{"formula": "Au₆InGe₂", "sg": "No. 12", "xc": "DFT-r2SCAN", "plasma frequency [eV]": 5.30, "root-mean-square Fermi velocity [×10⁵ m/s]": 8.34, "ρ0λ product [×10⁻¹⁶ Ω m²]": 15.7, "smallest intraband plasma frequency [eV]": 4.05, "maximum Drude plasma frequency [eV]": 6.23, "electrical resistivity times electron mean free path (ρ·λ) for transport along the best axis [×10⁻¹⁶ Ω m²]": 12.3}
{"formula": "PdPtGe", "sg": "No. 186", "xc": "DFT-HSE06", "ΔEf [eV per atom]": -0.62}
{"formula": "SrCaLaBiO₆", "sg": "No. 7", "xc": "DFT-r2SCAN", "46 component of the elastic stiffness tensor in Voigt notation [GPa]": 3.5}
{"formula": "Rb₃Ce₂YSe₆", "sg": "No. 12", "xc": "r²SCAN+rVV10", "E above hull [meV atom⁻¹]": 3, "cohesive energy Ec [eV per atom]": 4.67, "theoretical density [g cm⁻³]": 4.75}
{"formula": "LaFeRhSi2", "sg": "P4/nmm", "xc": "DFT-r2SCAN", "shear modulus of elasticity [GPa]": 76, "Young's modulus (Y) [GPa]": 187}
{"formula": "C₃₀H₂₈S₂", "sg": "No. 2", "xc": "r²SCAN+rVV10", "hole effective mass at 17° from the normal to the ac plane [m₀]": 1.1, "mh at 17° to [100] [m₀]": 8.5}
{"formula": "α-quartz GeO₂", "xc": "DFT-PBEsol", "frequency of the lowest Γ-point optical mode (negative values denote imaginary frequencies) [cm^-1]": 114.1, "average high-frequency dielectric constant": 3.207, "isotropically averaged refractive index n(λ → ∞)": 1.791, "birefringence Δn (ne − no)": 0.034, "experiment": "refractive index 1.735 (quartz), size of the birefringence 0.04 (hexagonal); GeO2 (P42/mnm): electronic permittivity 4.1 (in the basal plane)"}
{"formula": "Hf₄AlP", "sg": "No. 97", "xc": "optPBE-vdW", "DOS within ~0.4 eV of EF [states/eV per atom]": 0.494}
{"formula": "chalcopyrite CaGeN₂", "xc": "DFT-r2SCAN", "V/N [A^3/atom]": 13.2}
{"formula": "LaIrAl", "sg": "No. 62", "xc": "DFT-r2SCAN", "electronic density of states at the Fermi level N(EF) [per eV per atom]": 0.57}
{"formula": "InNbO₄", "sg": "No. 63", "xc": "DFT-r2SCAN", "ΔEf [eV per atom]": -2.37}
{"formula": "Y₂AsTe", "sg": "No. 160", "case": "at the lattice parameters of Sc₂AsTe", "xc": "DFT-PBEsol", "room-temperature resistivity [μΩ-cm]": 26.7}
{"formula": "RhCu₂", "sg": "No. 164", "xc": "DFT-r2SCAN", "compression modulus [GPa]": 197}
{"formula": "Ba₄FeTi₂O₁₀", "sg": "No. 64", "case": "at a temperature of 600 K", "xc": "r²SCAN+U", "frequency below which phonons contribute 50% of κL in 100 nm grains [cm^-1]": 61, "frequency below which phonons contribute 90% of κL in 100 nm grains [cm^-1]": 446}
{"formula": "C₁₅H₈Br₂O₃", "sg": "No. 2", "xc": "r²SCAN+rVV10 shifted to the HSE06 gap", "refractive index in the long-wavelength limit": 1.93, "electronic part of the relative permittivity (εel)": 3.71, "refractive index at 589 nm": 2.06, "optical birefringence (λ → ∞)": 0.691, "refractive-index anisotropy at 589 nm": 0.909, "direct absorption onset at α = 1 μm⁻¹ [eV]": 3.08}
{"formula": "Ba₂Cu₆Ga₁₁", "sg": "No. 166", "xc": "DFT-r2SCAN", "V/N [A^3/atom]": 17.5}
{"formula": "FeCo4Ga3", "sg": "P4/mmm", "xc": "DFT-r2SCAN", "compression modulus [GPa]": 187}
{"formula": "K2PbInBr5", "sg": "Cmc21", "xc": "r²SCAN+rVV10", "V/N [A^3/atom]": 37.8}
{"formula": "LiAl₃ON₃H", "sg": "No. 12", "xc": "DFT-HSE06", "computed Eg (direct) [eV]": 5.32}
{"formula": "V₅SiB₂ T2 phase", "xc": "DFT-r2SCAN", "average atomic basin volume of vanadium from Bader analysis [Å³]": 10.0, "average atomic basin volume of silicon from Bader analysis [Å³]": 17.4, "average atomic basin volume of boron from Bader analysis [Å³]": 10.5}
{"formula": "Ca₃MoO₆", "sg": "No. 36", "xc": "r²SCAN, of the electrons alone, at long wavelengths", "Δn": 0.058, "optical index n": 1.819}
{"formula": "La₆Ga₁₁NbO₂₈", "sg": "No. 5", "xc": "DFT-r2SCAN", "E above hull [meV atom⁻¹]": 6, "cohesive energy Ec [eV per atom]": 5.79, "theoretical density [g cm⁻³]": 5.89, "experiment": "La3Nb0.5Ga5.5O14 (alloy, langasite type, P321): density 5.95 g/cm³ (single crystal, 298 K)"}
{"formula": "hexagonal Zr₅Si₃(10-10)/orthorhombic CoGe₂(201)", "xc": "r²SCAN+rVV10", "work of separation (WoS) [J m-2]": 3.52, "minimum interfacial distance [angstrom]": 2.44, "ΔΦ (Zr₅Si₃ relative to CoGe₂) [eV]": -1.18}
{"formula": "YbCdSn", "sg": "No. 189", "case": "mobile electrons", "xc": "r²SCAN+SOC", "remark": "The undoped crystal's own electrons and holes change the coefficient by 10 μV/K or more up to 10²⁰ per cm³ at 300 K, up to 10²¹ at 600 K and up to 10²¹ at 900 K, and the second set's often at heavier doping and lower temperature too. Those values hang on the overlap, and on giving electrons and holes the same relaxation time. r2SCAN can close a real gap", "Seebeck coefficient at 300 K and a carrier concentration of 1e+18 cm⁻³ [μV/K]": -144, "Seebeck coefficient at 300 K and a carrier concentration of 1e+19 cm⁻³ [μV/K]": -144, "Seebeck coefficient at 300 K and a carrier concentration of 1e+20 cm⁻³ [μV/K]": -142, "Seebeck coefficient at 300 K and a carrier concentration of 1e+21 cm⁻³ [μV/K]": -91}
{"formula": "tetragonal AlInP₂(112) [zincblende (110)] on top of MoSi2-type OsAl₂(001)", "xc": "r²SCAN+rVV10 with HSE06 band edges", "valence band step from OsAl₂ to AlInP₂ [eV]": -0.30, "conduction band step from OsAl₂ to AlInP₂ [eV]": 0.85}
{"formula": "La₂CoPd", "sg": "No. 38", "xc": "r²SCAN+SOC", "orbital magnetic moment of cobalt with spins along the a axis [Bohr magnetons]": 0.060, "orbital magnetic moment of cobalt with spins along the b axis [Bohr magnetons]": 0.059}
{"formula": "BaMgO₂", "sg": "No. 152", "xc": "DFT-r2SCAN", "shear modulus of elasticity [GPa]": 43, "Young's modulus (Y) [GPa]": 110}
{"formula": "CuSn2As3", "sg": "Cc", "xc": "r²SCAN+rVV10", "one-dimensional r.m.s. amplitude of vibration of copper atoms at 0 K [angstrom]": 0.049, "one-dimensional r.m.s. amplitude of vibration of tin atoms at 0 K [angstrom]": 0.039, "one-dimensional r.m.s. amplitude of vibration of arsenic atoms at 0 K [angstrom]": 0.043}
{"formula": "YbCr₂Si₂", "sg": "No. 139", "xc": "DFT-r2SCAN", "σ_abs/V for a small spherical nanoparticle in water at λ = 400–700 nm [μm²/μm³]": 14, "σ_abs/V for a small spherical nanoparticle in water at λ = 700–1350 nm [μm²/μm³]": 6.4}
{"formula": "Sn2Sb2Te5", "sg": "P-3m1", "xc": "r²SCAN+rVV10", "layer height h from lowest to highest nucleus [angstrom]": 14.74, "lattice strain on going from bulk to free-standing monolayer [%]": -0.4, "bulk layer spacing d [angstrom]": 17.59, "nearest atom-pair distance across the interlayer gap [angstrom]": 3.84}
{"formula": "Tl₂NpW₃O₁₂", "sg": "No. 166", "xc": "DFT-r2SCAN", "μ_Np [Bohr magnetons]": 2.55}
{"formula": "CaAg₃Al₅", "sg": "No. 63", "xc": "DFT-r2SCAN", "worst-axis resistivity scaling figure of merit ρ0 × λ [×10⁻¹⁶ Ω m²]": 31.1}